When LiH4C4SO6F3 (P21/c, 76 atoms per cell, 110 K, diffraction) is measured, the unit cell volume is 855.8 Å³.
When PrPd2Si2 (ThCr2Si2-type tetragonal, I4/mmm, Z = 2, powder X-ray diffraction) is measured, the unit cell volume is 176.1 Å³.
Researchers measured Ta4AlC3 (β (413 MAX phase), P63/mmc, 16 atoms per cell) and found that its unit cell volume is 195.6 Å³.
Researchers measured PbIF (P4/nmm, Z = 2, 293 K, diffraction) and found that its unit cell volume is 158 Å³.
Researchers measured C2H4N3 (P212121, 72 atoms per cell, 300 K, diffraction) and found that its unit cell volume is 663.7 Å³.
Researchers measured Cs3Ru2Cl9 (hexagonal, K3W2Cl9-related, P63/mmc, 28 atoms per cell) and found that its unit cell volume is 793.6 Å³.
Researchers measured HoVO4 (I41/amd, 24 atoms per cell, diffraction) and found that its unit cell volume is 311.5 Å³.
Researchers measured Cr2Si2Te6 (trigonal layered van der Waals, R-3, hexagonal axes, 30 atoms per cell, 300 K, hexagonal setting, synchrotron powder XRD) and found that its unit cell volume is 818 Å³.
Researchers measured MoS2 (3R, R3m, hexagonal axes, Z = 3) and found that its unit cell volume is 158.5 Å³.
When SrBiAu (P63/mmc, 6 atoms per cell, 295 K, X-ray diffraction) is measured, the unit cell volume is 172.5 Å³.
Researchers measured NdOF (β, rhombohedral, R-3m, hexagonal axes, Z = 6) and found that its unit cell volume is 266.6 Å³.
When PuP (NaCl type, Fm-3m, 8 atoms per cell) is measured, the unit cell volume is 180.3 Å³.
When La2CuSbS5 (Ima2, Z = 4, single crystal, 293 K, single-crystal X-ray diffraction) is measured, the unit cell volume is 772.2 Å³.
Researchers measured Sm (rhombohedral, ABABCBCAC stacking, R-3m, 9 atoms per cell, 298 K, hexagonal axes) and found that its unit cell volume is 298.9 Å³.
Researchers measured C3H10O4N2Cl2 (P-1, 42 atoms per cell, 100 K, diffraction) and found that its unit cell volume is 409.7 Å³.
When CoH20S2N2O14 (P21/c, 78 atoms per cell, 298 K, diffraction) is measured, the unit cell volume is 691 Å³.